First-principles data

Sr2Ga3 in Cmcm was studied in r2SCAN, where its bulk modulus equals 40 GPa.
Within r2SCAN+D4, Bi17Se4 in R-3m is found to have a bulk modulus of 32 GPa.
Within r2SCAN+rVV10, Pb3O2Br2 in C2/m is found to have a bulk modulus of 28 GPa.
Sr4In3 in R-3 was studied in r2SCAN, where its bulk modulus equals 28 GPa.
CuGa2AsS2 in I-4m2 was studied in r2SCAN+rVV10, where its bulk modulus equals 83 GPa.
ScZr2Mg in I-4m2 was studied in PBEsol, where its bulk modulus equals 74 GPa.
Within r2SCAN, SrSe2O5 in P-1 is found to have a bulk modulus of 33 GPa.
Ca2FePt3Ge4 in P-4m2 was studied in r2SCAN, where its bulk modulus equals 111 GPa.
Y9Mg5Rh4 in P4/mmm was studied in r2SCAN, where its bulk modulus equals 59 GPa.
Within r2SCAN, ordered In0.25Ga1.75O3 in P-1 is found to have a bulk modulus of 174 GPa.
Within r2SCAN, ZrPdSn in F-43m is found to have a bulk modulus of 129 GPa.
Li2SnI6 in R-3 was studied in PET-OMAD-S+D3(BJ) (machine-learned potential), where its bulk modulus equals 22 GPa.
Within r2SCAN, Ni5GeSb in P4/mmm is found to have a bulk modulus of 172 GPa.
Within r2SCAN+U, Zn2Fe3RhO8 in R-3m is found to have a bulk modulus of 189 GPa.
Within PBE, tetragonal Ni3P is found to have a bulk modulus of 202 GPa. In experiments on it, the bulk modulus is 195 GPa (schreibersite, 298 K, isothermal, 3rd-order Birch-Murnaghan fit, powder and single-crystal data combined, synchrotron XRD compression).
YSc2IrO8 in Cmmm was studied in r2SCAN, where its bulk modulus equals 167 GPa.
Mn2IrGe in P4/mmm was studied in r2SCAN, where its bulk modulus equals 160 GPa.
Within PET-OMat-S (machine-learned potential), ordered Zr0.25Ti0.75Sb0.5P0.5 in P3m1 is found to have a bulk modulus of 113 GPa.
Within r2SCAN, LaCuZr2N4 in Cmcm is found to have a bulk modulus of 198 GPa.
Cu4MnS4 in I-42m was studied in r2SCAN, where its bulk modulus equals 82 GPa.
TiNiSi4 in R-3m was studied in PBEsol, where its bulk modulus equals 142 GPa.
Within r2SCAN+rVV10, Sr(N3)2 in P21/m is found to have a bulk modulus of 50 GPa. Experiment gives Sr(N3)2 (Fddd) a bulk modulus of 49.1 GPa.
Within r2SCAN, ZrNb2 in P63/mmc is found to have a bulk modulus of 145 GPa.
ilmenite-type CuVO3 in R-3 was studied in r2SCAN, where its bulk modulus equals 168 GPa.